Calculated properties

| Crystal | Symmetry | System | Functional | Remark | Result | experimental value |
|---|---|---|---|---|---|---|
| ZnPd₁₂Sc₃ | P4/mmm | - | r2SCAN meta-GGA | - | maximum ρλ over the transport axes 22.6 ×10⁻¹⁶ Ω m² | - |
| BiRbCs | R3m | - | r²SCAN+rVV10 shifted to the HSE06 gap | - | n⊥c (λ = 589 nm) 2.72; nc(589 nm) 2.80 | - |
| sphalerite zinc telluride | - | no spin | r2SCAN meta-GGA | - | K0 50 GPa | ZnTe (F-43m): bulk modulus 51 GPa |
| VS | P63/mmc | (21-30) surface, ending in S over 2 V, S and S | r2SCAN meta-GGA | - | calculated surface gap 0.59 eV | - |
| AgTlGeSe₃ | P2₁/m | - | r²SCAN+rVV10 | - | normalized first moment of the occupied Ge 4s projected density of states about the VBM -9.93 eV; 4p-projected electron count per Ge site in the occupied bands 2.3; 4p-projected electron count per Se site in the occupied bands 4.5; normalized first moment of the occupied Se 4p projected density of states about the VBM -2.79 eV | - |
| orthorhombic LaGaO3 | Pnma | La vacancy | r²SCAN with HSE06 band edges | - | unpaired-spin count for q = +3 0.00; unpaired-spin count for q = +1 0.00; unpaired-spin count for q = -2 1; unpaired-spin count for q = -3 0.00 | - |
| MnTlSbCl₆ | P312 | - | r²SCAN+U+rVV10 | - | absolute local spin moment on Mn including SOC 4.50 μ_B | - |
| vanadium dioxide | P1 | - | r²SCAN+U | - | K0 156 GPa | VO2 (monoclinic M1, P21/c): bulk modulus 194 GPa (single crystal, 300 K, single-crystal XRD equation of state) |
| Ti₅B₂O₃ | Cmmm | - | r2SCAN meta-GGA | - | ΔHf -1.95 eV atom⁻¹ | - |
| KNa(O2)3 | P-1 | - | r2SCAN meta-GGA | - | crystal density 2.28 g cm⁻³ | - |
| InScO | R3̄m | - | DFT (PBEsol) | - | DOS within ~0.2 eV of EF 0.349 states/eV per atom | - |
| Ta3B2 | P4/mbm | Cl substituting for B, 1 in 12 | HSE06 hybrid DFT | - | DOS within ~0.4 eV of EF 0.197 states/eV per atom | - |
| HgZn2S3 | Fdd2 | Hg vacancy | r²SCAN with HSE06 band edges | - | unpaired-spin count for q = +4 0.00; unpaired-spin count for q = +2 0.00; unpaired-spin count for q = 0 0.00; unpaired-spin count for q = -1 1; unpaired-spin count for q = -2 0.00 | - |
| GaZn₁₁Mg | C2/m | - | r2SCAN meta-GGA | - | 3d-projected local density of states at the Fermi level per eV per zinc atom 0.007; 4s-projected local density of states at the Fermi level per eV per gallium atom 0.059; 4p-projected local density of states at the Fermi level per eV per gallium atom 0.28 | - |
| AuK₅I₄ | I4/mmm | neutral Li at an interstitial site, 30-atom cell, from the pure elements | r2SCAN meta-GGA | - | formation energy 1.05 eV | - |
| PuNaCl₅ | C2/c | - | r²SCAN+rVV10 | - | volume per atom 27.2 Å^3/atom | - |
| CrP4O12 | P-1 | - | r²SCAN+U | - | slope of ln(magnetic moment) vs. ln(volume) 0.20; bulk modulus −V(∂P/∂V) 27.9 GPa | - |
| a-Ti₁₁.₁Al₁₀.₈Hf₉.₃Sr₅.₉O₆₂.₉ | - | - | r²SCAN with HSE06's shift | a learned potential made the glass | calculated Tauc bandgap Eg 4.514 eV; RI at 633 nm 1.958 | - |
| RuAsP | Pmn21 | - | r²SCAN + spin-orbit coupling | The undoped crystal's own electrons and holes change the coefficient by 10 μV/K or more up to 10¹⁸ per cm³ at 600 K and up to 10¹⁹ at 900 K, and the second set's often at heavier doping and lower temperature too. Those values hang on the gap, and on giving electrons and holes the same relaxation time. r2SCAN usually makes a gap too narrow. HSE06 gives these bands a gap of 0.98 eV | undoped electrical conductivity over relaxation time along the c axis at room temperature 2.6e-05 ×10¹⁸ per Ω m s; undoped electrical conductivity over relaxation time along the c axis at 600 K 0.026 ×10¹⁸ per Ω m s; undoped electrical conductivity over relaxation time along the c axis at 900 K 0.37 ×10¹⁸ per Ω m s | - |
| yttrium oxyfluoride | P4/nmm | - | r2SCAN meta-GGA | - | lowest zone-centre optic mode frequency (negative when imaginary) 125.1 cm-1 | - |
| α-germanium telluride | R3m | - | r²SCAN+rVV10 | - | crystal density 6.12 g cm⁻³; E_hull (compound itself excluded from the hull) 24 meV per atom; cohesive energy 3.33 eV atom⁻¹ | density 6.19 g/cm³ (298 K), cohesive energy 589 kJ/mol (heats of formation) |
| a-SiN₀.₆₁₃ (2.305 g/cm3) | - | - | r²SCAN+rVV10 | a learned potential made the glass | vibrational specific heat (harmonic, T = 100 K) 0.219 kJ/(kg K); vibrational specific heat (harmonic, T = 150 K) 0.384 kJ/(kg K); vibrational specific heat (harmonic, T = 200 K) 0.523 kJ/(kg K); vibrational specific heat (harmonic, T = 250 K) 0.634 kJ/(kg K); vibrational specific heat (harmonic, T = 300 K) 0.722 kJ/(kg K); vibrational specific heat (harmonic, T = 400 K) 0.843 kJ/(kg K) | - |
| GaFr₂F₅ | P4/mmm | - | r²SCAN shifted to the HSE06 gap + spin-orbit coupling | - | absorption threshold for vertical transitions at α = 1 μm⁻¹ 7.10 eV; calculated excess of the optical onset over the energy gap 0.05 eV; absorption threshold for vertical transitions at α = 10 μm⁻¹ 8.89 eV; coefficient of direct absorption for 589 nm light 0.00 per μm; ideal solar cell efficiency η (thickness L = 0.5 μm, direct absorption) 0.0 % | - |
| TmN | Fm-3m | at 300 K | r2SCAN meta-GGA | - | median phonon mean free path for heat conduction 39 nm; median vg (heat carriers) 2.8 km s⁻¹; median τ of heat-carrying phonons 15 ps | - |
| Ti₂ZrZn₃N₆ | Cmc2₁ | - | r²SCANh | - | optical permittivity ε_opt 8.42; min. optical phonon freq. (Γ point) 58 cm-1; maximum phonon frequency ω_max at Γ (with NAC) 764 cm-1 | - |
| ThSi2-type yttrium disilicide | I4₁/amd | +3.6% biaxial strain in the (001) plane | DFT-LDA | doubtful | ΔE vs. the undeformed cell 10.74 meV per atom | - |
| Ga₂InAg₂ | C2/m | - | r2SCAN meta-GGA | - | maximum ρλ over the transport axes 16.1 ×10⁻¹⁶ Ω m² | - |
| Fr4AuBr3 | Cmmm | - | r2SCAN meta-GGA | - | effective mass of electrons 0.56 m_0 | - |
| cubic LaSe(100) on tetragonal SnO₂(100) | - | - | r²SCAN+rVV10 | this method failed a lab check: work of separation | work of separation W_sep 2.42 J/m2 | - |
| ZnInGaO4 | R3m | Zr on Zn's site | DD-RSH-CAM | further charges may be stable | trap level Et − Ev (+2/+1) 4.36 eV; trap depth Ec − Et (+2/+1) 0.11 eV; trap level Et − Ev (+1/0) 4.44 eV; donor ionization energy (+1/0) 0.03 eV | - |
| AlInCu₂Te₄ | I4̄2m | Te vacancy defect, in the growth that favours it most | r²SCAN+rVV10 with HSE06 band edges | further charges may be stable | formation energy in the +2 charge state with the Fermi level at the valence band maximum 2.32 eV; formation energy in the +1 charge state with the Fermi level at the valence band maximum 2.84 eV; formation energy in the 0 charge state with the Fermi level at the valence band maximum 2.15 eV; formation energy in the -1 charge state with the Fermi level at the valence band maximum 3.24 eV; formation energy in the -2 charge state with the Fermi level at the valence band maximum 4.30 eV | - |
| magnesium oxide | Fm3̄m | S-on-O substitution, in the growth that favours it most | r²SCAN with HSE06 band edges | further charges may be stable | formation energy with the Fermi level at midgap 2.85 eV | - |